compound, symmetry, system, measured, method, atomic volume [Å³/atom]
Cl3 Fe1 In1, C2/c, -, -, r²SCAN+U+rVV10, 23.6
Ir1 Pt3, P-6m2, -, -, PET-OMat-S (machine-learned potential), 15.4
Co2 Na3 O6 Si1, C2/m, -, -, DFT-r2SCAN, 9.8
wurtzite AlN, P63mc, -2.25% (0001) biaxial strain, unstrained AlN (P63mc): volume 10.43 Å³/atom (diffraction), AM05, 10.2
Mg1 Nb1 Ta1, Cmme, -, -, DFT-r2SCAN, 18.9
F8 Li1 Sr1 W1, I-4, -, -, r²SCAN+U, 13.2
Hg1 Mn3 O6, P2/m, -, -, r²SCAN+U, 12.7
B19 WIr, -, +0.75% (001) biaxial strain, unstrained WIr (Pmma): volume 14.78 Å³/atom (diffraction), PET-OMat-S (machine-learned potential), 15.3
Ho2 S2 Te1, Immm, -, -, r²SCAN+rVV10, 29.2
NaCl-type MgSe, -, +1.2% (111) biaxial strain, -, MACE-MPA-0 (machine-learned potential), 21.2
CsCl-type RuAl, -, at p = 10 GPa, RuAl (Pm-3m) at ambient pressure: volume 13.39 Å³/atom (diffraction), PET-OMAD-S (machine-learned potential), 12.6
wurtzite ZnO, P63mc, -0.5% (0001) biaxial strain, unstrained ZnO (P63mc): volume 11.80 Å³/atom (diffraction), Tersoff (force field), 11.7